## HoMn4Al8 (I4/mmm), dilute Bi solute
r2SCAN results
remark: it replaces Al
dissolution energy at saturation: 2.20 eV
ΔV: 13.7 Å³ per solute atom

## Ti4SnN2Se (P-6m2, hexagonal)
r2SCAN results
bulk elastic modulus: 159 GPa

## Y4RhTe2S (P2/m, monoclinic)
r2SCAN+rVV10 results
ε1 at 633 nm: 8.1
ε″(633 nm): 5.5

## SbAsO4(001) slab (P21/m, monoclinic), Sb-terminated, with 2 O beneath
r2SCAN+rVV10 results
outward relaxation of surface Sb atoms relative to the slab center: -0.08 angstrom

## Al2SbAs (P4/mmm, tetragonal), [110] axis strained uniaxially by -1.2%
r2SCAN results
remark: doubtful
lowest zone-center optical phonon frequency (negative if imaginary): -78.71 cm⁻¹

## MgTe2O5 (Pbcn, orthorhombic)
r2SCANh results
magnetic moment per atom: 0.00 Bohr magnetons per atom

## Zr2Nb2C3As (R-3m, rhombohedral)
r2SCAN results
volumetric mass density: 7.27 g cm⁻³
formation energy with respect to competing phases: 42 meV per atom
cohesive energy: 7.12 eV/atom
N(EF): 0.27 per eV per atom

## AuTe2Cl (Cmcm, orthorhombic), conduction electrons
r2SCAN + spin-orbit coupling results
remark: The undoped crystal's own electrons and holes change the coefficient by 10 μV/K or more up to 10²⁰ per cm³ at 300 K, up to 10²¹ at 600 K and up to 10²¹ at 900 K, and the second set's often at heavier doping and lower temperature too. Those values hang on the overlap, and on giving electrons and holes the same relaxation time. r2SCAN can close a real gap. HSE06 gives these bands no gap
300 K Seebeck coefficient when doped to 1e+18 carriers per cubic centimeter: -3 μV K⁻¹
300 K Seebeck coefficient when doped to 1e+20 carriers per cubic centimeter: -8 μV K⁻¹
300 K Seebeck coefficient when doped to 1e+21 carriers per cubic centimeter: -57 μV K⁻¹

## MgCo2Mn2O8 (Imm2, orthorhombic)
r2SCAN+U and HSE06 results
largest squared electromechanical coupling factor for thickness-shear vibration: 1.0 %
largest effective transverse piezoelectric coefficient of a clamped film: 0.31 C m⁻²
maximum piezoelectric energy-harvesting figure of merit (FOM): 0.93 GPa

## Al0.3125Ga0.6875Sb/GaSb heterojunction on a (001) GaSb substrate
HSE06 + spin-orbit coupling results
CBO (GaSb relative to Al0.3125Ga0.6875Sb): -0.255 eV
VBO (Al0.3125Ga0.6875Sb relative to GaSb): -0.139 eV
theoretical bandgap of Al0.3125Ga0.6875Sb: 0.984 eV
theoretical bandgap of GaSb: 0.589 eV

## Mg17Al11Si (Cm)
r2SCAN results
N_3p(EF) of Al in states/(eV·Al atom): 0.30
N_3p(EF) of Si in states/(eV·Si atom): 0.30

## HfNi5P (P4/mmm, tetragonal)
r2SCAN results
⟨q_Bader⟩(Hf): 1.62 e
⟨q_Bader⟩(Ni): -0.24 e
⟨q_Bader⟩(P): -0.39 e

## V4C2SbS (P-6m2, hexagonal)
r2SCAN results
remark: metallic, and in good metals electrons carry most of the heat
bulk/shear modulus ratio: 2.05
longitudinal sound velocity vL: 6.24 km/s
shear wave velocity: 3.39 km/s
mean acoustic wave velocity: 3.79 km/s
θD: 487 K
minimal lattice thermal conductivity (k_min): 1.4 W m⁻¹ K⁻¹

## V3B4 (Immm)
r2SCAN results
lowest zone-center optical phonon frequency (negative if imaginary): 249.6 cm⁻¹

## Hg3CdS4 (Pmn21)
r2SCAN+rVV10 results
phonon band centre: 154 cm⁻¹
Debye temperature ΘD based on the mean phonon frequency ⟨ω⟩: 295 K
maximum phonon gap width Δω_max: 76 cm⁻¹
zero-point energy: 28.6 meV per atom
specific heat capacity at constant volume cV (T = 298 K): 0.222 J/(g K)

## CsNaAg2Se2 (P-3m1, trigonal)
PET-MAD-S 1.6 (machine-learned potential) results
G_VRH: 15.11 GPa
Young's modulus E in the Hill approximation: 39.00 GPa
elastic stiffness constant C11: 71.68 GPa
elastic stiffness constant C12: 30.31 GPa
elastic stiffness constant C13: 18.99 GPa
elastic stiffness constant C33: 30.83 GPa

## CaBeOsO5 (C2/c, monoclinic)
r2SCAN results
Vzz(Ca): 5.96 ×10²¹ V/m²
asymmetry parameter of the electric field gradient at Ca: 0.40
Ca quadrupolar coupling constant CQ (absolute value): 5.88 MHz
Ca NQR frequency ν_NQR (highest line): 1.24 MHz
Vzz(Be): 0.17 ×10²¹ V/m²
asymmetry parameter of the electric field gradient at Be: 0.75

## HfMnSn2 (Cm, monoclinic)
r2SCAN results
theoretical E_gap: 0.00 eV

## Rb2Pt3S4 (Fmmm, orthorhombic), evaluated at temperature T = 300 K
r2SCAN+rVV10 results
cubic anharmonicity of the forces at classical thermal amplitudes as a percentage of the harmonic term: 20
percent of heat-carrying phonon scattering due to four-phonon processes: 17
percentage of lattice thermal conductivity from wave-like tunnelling: 4

## SrBi2Ta2O9(100)/AgCuS(010) junction
r2SCAN+rVV10 results
W_sep: 0.818 J m-2
shortest distance across the interface: 2.04 angstrom
interface dipole: 0.245 eV

## VO(101) slab (Pmmn, orthorhombic), VO-terminated, with VO beneath, from the bulk band edges
HSE06 results
CBM depth below vacuum: -0.57 eV

## PtSn2(110)/AgAlTe2(101) junction
r2SCAN+rVV10 results
remark: this method failed a lab check: work of separation
W_sep: 0.59 J m-2

## monoclinic Ga2O3, complex formed by a carbon dopant on an oxygen site and a fluorine dopant on an oxygen site (C_{O}–F_{O})
HSE06 results
remark: C_O–F_O(+6) may not be converged; C_O(+5) may not be converged
Eb ((C_{O}–F_{O})[6+] from C_{O}[5+] + F_{O}[+], isolated defects minus complex): -1.24 eV

## Mg5Ag (P-62m, hexagonal)
r2SCAN results
interstitial electron count per f.u.: 2.33

## (NH4)2CuF4·2H2O (C2/c, monoclinic)
HSE06 results
theoretical E_gap: 4.97 eV

## Ba3PtSn3 (C2/m, monoclinic), Mössbauer signal from 119Sn nuclei
r2SCAN results
average isomer shift relative to CaSnO3 or SnO2: 2.01 mm/s

## alpha-GeTe (R3m), -1% uniaxial strain along [1-100]
HSE06 results
a-axis length: 4.150 angstrom
c: 10.99 angstrom
volumetric mass density: 6.048 g cm⁻³
nearest-neighbor distance averaged over all atoms: 2.797 angstrom
shortest bond length from Te to its first coordination sphere: 2.797 angstrom
longest Te bond length in the first coordination shell: 3.271 angstrom
measured: unstrained GeTe (rhombohedral distorted rocksalt, R3m): a = 4.165, c = 10.67 Å (309 K, hexagonal setting, neutron powder diffraction); unstrained GeTe (rhombohedral, low-temperature, R3m): density = 6.2 g/cm³ (experimental density)

## LiAuH2 (R-3m, rhombohedral), [11-20] axis strained uniaxially by -1%
PBEsol results
lowest zone-center optical phonon frequency (negative if imaginary): 238.7 cm⁻¹

## Be4Zn4S5Se3 (P3m1, trigonal)
PET-MAD-S 1.6 (machine-learned potential) results
bulk elastic modulus: 77 GPa

## GdScV2Ge2 (I4mm, tetragonal)
r2SCAN results
remark: the magnetic order is undecided
max. atomic moment: 7.10 Bohr magnetons
μ_0M_s: 0.73 T
Fermi-level spin polarization magnitude: 31 %
energy advantage of parallel spin alignment over the best alternative arrangement: -104 meV per magnetic atom

## Nd3CuSnSe7 (P63)
r2SCAN+rVV10 results
remark: 4f levels left out
distance to the convex hull: 0.0 meV per atom
volumetric mass density: 6.40 g cm⁻³
E_form (SOC): -1.548 eV/atom
measured: density = 6.4953 g/cm³ (hexagonal, calculated from lattice parameters)

## Cs2NbCl5F (I4mm, tetragonal)
r2SCAN+rVV10 results
dNN(Nb–F): 1.90 angstrom
dNN(Nb–Cl): 2.40 angstrom
dNN(Cs–Cl): 3.57 angstrom